r2SCAN predicts that ZrTiAuN [Cmcm] has a minimum titanium–nitrogen bond distance d_min of 2.08 angstrom, a minimum zirconium–nitrogen bond distance d_min of 2.24 angstrom and a smallest gold–gold separation d_min of 2.75 angstrom.
rVV10 gives GeBi₂SeTe₃ [R3m] ((112̄0) plane strained biaxially by +3.6%) an E(ε) − E(0) of 15.42 meV per atom and an average in-plane stress (σxx + σyy)/2 (tensile > 0) of 1.925 GPa.
r²SCAN+rVV10 predicts that Ra₃V₂S₈ [R3̄m] has a formation energy relative to the convex hull of 0.0 meV per atom, a cohesion energy of 4.73 eV per atom, a crystal density of 4.89 g cm⁻³ and a ΔEf with SOC of -1.690 eV per atom.
r2SCAN gives gadolinium scandate [Imma] (remark: has imaginary modes; without LO-TO splitting) a highest-frequency Γ mode without LO–TO splitting of 701 1/cm. In the lab, GdScO3 (Pnma) shows a highest zone-centre phonon of 669 cm⁻¹ (single crystal, polarized Raman scattering at room temperature).
r2SCAN predicts that Nb₂VB₆ [P6/mmm] has a plasma frequency of 5.20 eV, a r.m.s. Fermi speed of 5.66 ×10⁵ m/s, an interconnect figure of merit ρλ of 10.9 ×10⁻¹⁶ Ω m², a minimum plasma frequency of 5.15 eV, a largest intraband plasma frequency of 5.30 eV and a best-axis ρλ of 10.6 ×10⁻¹⁶ Ω m².
PBEsol gives Sr₆Ge₃N₄ [Ccce] an average volume per atom of 23.2 Å³ per atom.
r2SCAN gives PdPtSb [P4/nmm] a calculated bandgap energy of 0.00 eV.
r²SCAN+rVV10 gives orthorhombic MgB₇(010) on a cubic GeTe(110) substrate a separation work of 1.96 J m⁻², a shortest interatomic distance across the interface of 2.07 angstrom and an interface dipole potential of -1.39 eV.